First-principles data

Mn₂Co₂IrPtAl₂ (#115) by DFT (r2SCAN) → magnetic moment at the Mn site 3.41 μB, magnetic moment at the Ir site 0.13 μB, magnetic moment at the Pt site 0.21 μB, magnetic moment at the Al site -0.08 μB
Sr₂Al₆O₁₁ (#58), point defect Cl_O, 4g site at (0.06, 0.3, 0) by r2SCAN with HSE06 band edges (remark: further charges may be stable) → (−/+) transition level above the valence band 4.91 eV, (−/+) transition level below the conduction band 1.02 eV
YbCrSb3 (Pbcm) by DFT (r2SCAN) → max. atomic-sphere spin moment m_s 3.20 μB, ΔE (lowest non-altermagnetic order minus lowest altermagnetic order) -0.5 meV per magnetic atom
fcc Ag(110) on top of cubic BaSnO₃(110), coincidence cell 2 by r2SCAN+rVV10 with HSE06 band edges (remark: this method failed a lab check: a barrier's change between two metals on one substrate) → n-type SBH -0.309 eV, p-type SBH 2.89 eV
CaSbAs (Cmcm) by r2SCAN+rVV10 → wavelength of the dip in R(λ) 410 nm, reflectivity at the dip wavelength 39 %
Cs₂RuF₆ (#225) by DFT-LDA (remark: doubtful: it includes the strain energy of another functional's geometry) → formation energy from the elements -2.63 eV/atom
AlN, Mg_Al–Hᵢ by PBE0 → (0/+) donor level above the valence band 0.48 eV, (2−/0) transition level above the valence band 4.39 eV
amorphous zirconium hafnium aluminum oxynitride (Hf/(Zr+Hf+Al) = 0.24, Al/(Zr+Hf+Al) = 0.07, N/(N+O) = 0.5) by r2SCAN+rVV10 (remark: a learned potential made the glass; this method failed its lab check; its conductivities tend to be low) → κ_AF at 600 K 1.05 W/(m·K)
Pd₅InP (#123) by DFT (r2SCAN) → EFG V_zz (In) 0.38 ×10²¹ V/m², quadrupole asymmetry parameter for indium 0.00, size of the In NMR quadrupolar coupling C_Q 7.13 MHz, frequency of the uppermost In NQR line 1.19 MHz
SrAgHg2F8 (I-4m2) by DFT (r2SCAN) → Ag-projected spin moment magnitude from a calculation with spin-orbit coupling 0.50 μB, net spin moment μ_S from a spin-orbit calculation 0.92 μB per formula unit
cubic PbS(111) with a trigonal Ge₂As₂Te₅(0001) overlayer by r2SCAN+rVV10 → work per unit area to separate the interface into two free surfaces 0.343 J/m^2, closest atomic contact across the interface 3.44 Å, potential step due to the interface dipole 0.434 eV
(100) Y₂Pd₂Al surface (#127), 11.1 Å thick film by DFT (r2SCAN) → work function 3.08 eV
Zr₂Pd₃Si₄ (#64) by DFT (r2SCAN) → average Bader volume of Zr 14.4 Å3, average Bader volume of Pd 17.7 Å3, average Bader volume of Si 14.4 Å3
(01-13) YZr₂N₃ surface (#164) by DFT (r2SCAN) → surface energy γ 1.77 J/m^2
Na3DyCl6 (P21/c), O on Cl's site, site 4e at 0.25 0.69 0.42 by r2SCAN+rVV10 with HSE06 band edges → zero-phonon transition energy for electron capture by the q = 0 defect 4.86 eV, lattice reorganization energy λ (e⁻ capture, initial q = 0) 1.95 eV, mean phonon energy ħω for electron capture at q = 0 29 meV, lower bound on the Huang–Rhys factor S for electron capture in charge state 0 66.2, classical NMP barrier (e⁻ capture, initial charge state 0) 1.09 eV, luminescence peak if a centre of charge 0 captures an electron radiatively 2.92 eV
SrPa2Se5 (I4/mcm) by r2SCAN+rVV10 → worst-axis ρ_0λ 260 ×10⁻¹⁶ Ω m², spin polarization of the current 100 %
thiospinel MnCr₂S₄, point defect v_Mn[0], in the manganese-rich limit by DFT (r2SCAN) → formation energy without structural relaxation 3.81 eV, change in net magnetisation 3 μB
amorphous Si2N2O, interstitial Mg by hybrid DFT (HSE06) (remark: this method missed its lab check in oxides; a learned potential made the glass) → 1σ site-to-site variation in the vertical trap level above E_V, charge state change 0 to +1 0.87 eV
β-WB by DFT (r2SCAN) → volume 10.3 Å³ per atom; vs measured: WB (I41/amd): volume 10.27 Å³/atom (diffraction)
KMg₄Sb₃ (#123) by DFT-LDA → theoretical band gap 0.73 eV
FeSe₂ (#205), positive charge carriers (holes) by r2SCAN + SOC (remark: The undoped crystal's own electrons and holes change the coefficient by 10 μV/K or more up to 10¹⁸ per cm³ at 300 K, up to 10²⁰ at 600 K and up to 10²¹ at 900 K, and the second set's often at heavier doping and lower temperature too. Those values, of which some even have their sign reversed, hang on the gap, and on giving electrons and holes the same relaxation time. r2SCAN usually makes a gap too narrow. HSE06 gives these bands a gap of 1.55 eV; The holes are so heavy that they may hop rather than move in bands, which the calculation assumes) → Seebeck coefficient at 600 K and a carrier concentration of 1e+18 cm⁻³ -301 μV/K, Seebeck coefficient at 600 K and a carrier concentration of 1e+19 cm⁻³ -196 μV/K, Seebeck coefficient at 600 K and a carrier concentration of 1e+20 cm⁻³ 472 μV/K, Seebeck coefficient at 600 K and a carrier concentration of 1e+21 cm⁻³ 333 μV/K
Ca₈MgRh₂ (#12) by DFT (r2SCAN) (remark: elastically unstable) → elastic tensor component C46 -0.1 GPa
In₄P₃Sb (#1), point defect Se_Sb (site 1 of 2), sublattice concentration 1/4 by r2SCAN+SOC (remark: doubtful) → substitutional energy -0.45 eV
Rb₂SnSbH (#11) by r2SCAN+rVV10 shifted to the HSE06 gap → theoretical absorption threshold measured from the band-gap energy 0.23 eV, direct absorption onset at α = 10 μm⁻¹ 2.24 eV, direct contribution to the absorption coefficient at 589 nm 4.6 per μm, theoretical maximum power conversion efficiency of a 0.5 μm thick solar cell from direct absorption 24.0 %
Sr2CdAsSb (Cmc21) by DFT (PBEsol) → conduction-band effective mass 0.09 m_e
Sr(OH)Cl·4H₂O (#2) by r2SCAN+rVV10 → m_e* (14° from [101]) 0.48 m_e, m_e* (2° from [10−1]) 0.51 m_e, m_e* at 4° from the (010) plane normal 0.59 m_e
V₅MoRh₂ (#38) by DFT (r2SCAN) → ω_p 3.70 eV, √⟨v_F²⟩ 2.67 ×10⁵ m/s, ρλ 12.3 ×10⁻¹⁶ Ω m², minimum plasma frequency 3.55 eV, maximum plasma energy ħω_p 3.77 eV, ρ × λ (best axis) 12.0 ×10⁻¹⁶ Ω m²
CoMn₃O₈ (#166) by r2SCAN+U+rVV10 → Curie-Weiss temperature θ_CW 117 K
Bi₅O₇F (#2) by r2SCAN+rVV10 → average Bader volume of Bi 21.0 Å3, average Bader volume of O 14.2 Å3, average Bader volume of F 16.4 Å3
YRu₂Sb₂ (#139) by HSEsol → theoretical band gap 0.00 eV
h-ZrRuP (P-62m), +0.5% biaxial strain in the (11-20) plane by PET-OMAD-S (machine-learned potential) → volume 15.0 Å³ per atom
Ba₂PbPaS₆ (#14) by r2SCAN+rVV10 → average partial charge on barium by Bader partitioning 1.53 e, average partial charge on lead by Bader partitioning 1.20 e, average partial charge on protactinium by Bader partitioning 2.30 e, average partial charge on sulfur by Bader partitioning -1.09 e